Simulation summary

Task: estimate the PET-OMAD-S+D3(BJ) (machine-learned potential) result for an atomically thin sheet of 3R-MoSSe (3L).
Answer: cleaving energy 0.93 J m-2

Task: estimate the r2SCAN+rVV10 result for orthorhombic Cs2VAs2 (Ibam, #72).
Answer: density 4.40 g cm⁻³ and cohesive energy 3.20 eV atom⁻¹

Q: What does r2SCAN meta-GGA give for hexagonal NaLi2Ba3F9 (P63/mmc, #194)?
A: The density is 5.16 g cm⁻³, the energy relative to competing phases is 35 meV atom⁻¹ and the cohesive energy is 4.94 eV atom⁻¹.

Task: estimate the HSE06 hybrid DFT result for monoclinic tungsten diarsenide (C2/m, #12).
Answer: calculated band gap 0.00 eV

Task: estimate the PET-OMat-S+D3(BJ) (machine-learned potential) result for a sheet of 3R-MoSe2 (R3m) (5 layers).
Answer: cleaving energy 0.53 J m-2

Task: estimate the VASP (PBE) result for a 4H-BP drift region 9 µm thick with a doping level of 2 × 10¹⁵ cm⁻³.
Answer: breakdown voltage 737 V, critical field E_c 0.988 MV/cm, field for an electron ionization rate of 10⁴ cm⁻¹ 1.26 MV/cm and electron drift velocity at breakdown 0.880 10⁷ cm/s

Q: What does HSE06 hybrid DFT give for LaZn3N3 (P63/m)?
A: The E_form is -0.41 eV atom⁻¹.

Task: estimate the HSE06 hybrid DFT result for KCu2VSe4 (Ama2).
Answer: calculated smallest direct band-gap energy E_g,dir 1.79 eV

Task: estimate the r2SCAN meta-GGA result for GaOCl (Pca21).
Answer: net spin moment 0.00 μ_B/atom

Task: estimate the r2SCAN meta-GGA result for SrCa2P2 (P-3m1).
Answer: density 2.66 g cm⁻³, energy relative to competing phases -41 meV atom⁻¹ and cohesive energy 3.90 eV atom⁻¹

Task: estimate the DFT-LDA result for tetragonal Rb2CaSiO4 (I-4, #82).
Answer: V/N 16.7 Å^3/atom

Task: estimate the r2SCAN meta-GGA result for CaPbTi2O6 (Pmm2).
Answer: net spin moment 0.00 μ_B/atom

Task: estimate the r2SCAN meta-GGA result for the (210) surface of Ba2PdAu (Fm-3m).
Answer: electron work function 2.08 eV

Q: What does RPBE give for trigonal TaWN (P3m1, #156)?
A: The V/N is 13.1 Å^3/atom.

Task: estimate the r2SCAN meta-GGA result for the (001) surface of TiMoSi4 (P2/c) (5.9 Å film).
Answer: calculated band gap 0.00 eV

Experiment gives (Na2O)0.25(B2O3)0.75 (alloy, amorphous) a density of 2.266 g/cm³ (annealed glass, batch composition, Archimedes in kerosene).
Q: What does r2SCAN+rVV10 give for orthorhombic sodium triborate (Pnma, #62)?
A: The density is 1.90 g cm⁻³ and the cohesive energy is 6.32 eV atom⁻¹.

Experimentally, CuBr (F-43m) has an electronic permittivity of 4.4.
Task: estimate the r2SCAN meta-GGA result for tetragonal cuprous bromide (P4/nmm, #129).
Answer: ion-clamped dielectric constant 4.35, lowest optical phonon frequency ω_opt(Γ) 40 1/cm and max. Gamma-point phonon frequency (incl. LO/TO splitting) 181 1/cm

Task: estimate the r2SCAN meta-GGA result for tetragonal GaAl2N3 (I4/mmm, #139) ((100)-plane biaxial strain: -2.25%) (remark: doubtful).
Answer: CBM effective mass 0.51 m_0

Task: estimate the r2SCAN meta-GGA result for trigonal Ti2PtAl (P3m1, #156) (lattice fixed to that of Ti2CuAl).
Answer: average nearest-neighbor distance 2.687 Å and ⟨d_NN⟩ (Pt site, 12-fold coordination) 2.769 Å

Task: estimate the r2SCAN meta-GGA result for monoclinic AlVBPO8 (P2, #3).
Answer: density 2.49 g cm⁻³, energy relative to competing phases 55 meV atom⁻¹ and cohesive energy 6.01 eV atom⁻¹

In the lab, Cd (P63/mmc) at ambient pressure shows a volume of 21.59 Å³/atom (diffraction).
Q: What does PET-OMat-S (machine-learned potential) give for hcp Cd (P63/mmc) (at 2 GPa)?
A: The V/N is 21.6 Å^3/atom.

In experiments on unstrained YB2 (P6/mmm), the volume is 12.12 Å³/atom (diffraction).
Q: What does DFT-LDA give for AlB2-type yttrium diboride (P6/mmm, #191) (uniaxially strained by +1% along [11-20])?
A: The V/N is 11.7 Å^3/atom.

Q: What does DFT (PBE) give for monoclinic Pb2Sn4S3Se3 (Pm, #6)?
A: The V/N is 27.3 Å^3/atom.

Task: estimate the DFT (PBE) result for cubic CeNi2 (Fd-3m, #227).
Answer: density 9.18 g cm⁻³, energy relative to competing phases -6 meV atom⁻¹, cohesive energy 5.00 eV atom⁻¹ and DOS at the Fermi level 1.69 per eV per atom

Task: estimate the r2SCAN meta-GGA result for hexagonal LaThAl4 (P6/mmm, #191).
Answer: density 5.41 g cm⁻³, energy relative to competing phases 13 meV atom⁻¹, cohesive energy 4.55 eV atom⁻¹ and DOS at the Fermi level 0.44 per eV per atom

Task: estimate the DFT (PBEsol) result for rhombohedral YTaC2 (R-3m, #166).
Answer: density 9.50 g cm⁻³ and DOS at the Fermi level 0.17 per eV per atom

Task: estimate the phonons alone in r2SCAN, at 300 K result for tetragonal Ba2Pd (I4/mmm, #139).
Answer: r2SCAN electron mean free path at room temperature 4.6 nm

Q: What does r2SCAN meta-GGA give for rhombohedral La2C (R-3m, #166)?
A: The V/N is 28.2 Å^3/atom.

Task: estimate the r2SCAN+U result for rhombohedral Bi2NiTiO6 (R3, #146).
Answer: maximum atomic magnetic moment μ_max 1.70 μB, spontaneous magnetization 0.00 T and E(lowest non-FM order) − E(FM) -1 meV per magnetic atom

Task: estimate the r2SCAN meta-GGA result for Li2CuSn2 (I41/amd).
Answer: phonon-limited resistivity at room temperature along the most conductive direction (r2SCAN) 11.45 μΩ-cm

In experiments on MgTi2O5 (Cmcm), the density is 3.66 g/cm³ (theoretical full density).
Q: What does DFT (PBE) give for karrooite (magnesium dititanate) (Cmcm, #63)?
A: The density is 3.57 g cm⁻³, the energy relative to competing phases is -8 meV atom⁻¹ and the cohesive energy is 6.46 eV atom⁻¹.

Task: estimate the r2SCAN+rVV10 result for monoclinic Nb9O18I10 (C2/m, #12).
Answer: V/N 22.5 Å^3/atom